fluorite-type strontium dibromide, element: Br, temperature: 600, vacancies: 2
functional: PET-MAD, by classical dynamics
log10 of Br's tracer diffusion coefficient (or its upper limit) at 600 K with 2% of its sites empty, in dynamics under a universal potential: -6.51 cm²/s
log10 of Br's ionic conductivity (or its upper limit) at 600 K with 2% of its sites empty, in dynamics under a universal potential: -1.58 S/cm

SrAuIn4 in Cmcm
functional: r²SCAN
resistivity times mean free path along worst axis: 23.5 ×10⁻¹⁶ Ω m²

Sr2GaSbSe5 in Cmc21
functional: r2SCAN+rVV10
volume: 26.8 Å³ per atom

AuSnNb2S4 in P-3m1
functional: r²SCAN
reflectance (450 nm): 37 %
reflectance (550 nm): 36 %
reflectance (633 nm): 44 %
reflectance (650 nm): 44 %

tetragonal BiSc<sub>2</sub> in I4/mmm
functional: r²SCAN
wavelength (dip in reflectance): 640 nm
reflectance (dip in reflectance): 34 %

tetragonal Al<sub>4</sub>Ga<sub>3</sub>CuLa<sub>2</sub> in P-4m2
functional: r²SCAN
reflectance (450 nm): 57 %
reflectance (550 nm): 58 %
reflectance (633 nm): 60 %
reflectance (650 nm): 60 %

cubic Mg<sub>4</sub>P<sub>6</sub>ON<sub>12</sub> in I-43m
functional: r²SCAN
distance to the next valence band: 0.00 eV

orthorhombic tin(II) tetraborate in Pmn2<sub>1</sub>
functional: r²SCAN
rms displacement at 298 K (Sn, a): 0.078 Å
rms displacement at 298 K (Sn, b): 0.103 Å
rms displacement at 298 K (Sn, c): 0.080 Å
rms displacement at 298 K (B, a): 0.059 Å
rms displacement at 298 K (B, b): 0.060 Å
rms displacement at 298 K (B, c): 0.059 Å

orthorhombic IrTaS<sub>4</sub> in Pmn2<sub>1</sub>
functional: r2SCAN+rVV10
mean Bader charge (Ir): 0.45 e
mean Bader charge (Ta): 2.11 e
mean Bader charge (S): -0.64 e

rhombohedral Cd<sub>2</sub>Ir<sub>3</sub>Zr<sub>2</sub> in R-3m, +2.4% uniaxial strain along [1-100], other dimensions held
functional: PET-OMat-S (machine-learned potential)
lowest optical phonon at the zone centre (negative if imaginary): 59.96 cm⁻¹

AgCNS in R3m
functional: GGA-PBEsol
remark: without LO-TO splitting
top optical phonon: 2164 cm⁻¹
measured: AgCNS (C2/c): highest zone-centre phonon 2150 cm⁻¹ (powder, Raman)

orthorhombic Sc<sub>2</sub>Se<sub>2</sub>S in Immm
functional: r²SCAN
mean electron mass: 0.49 electron masses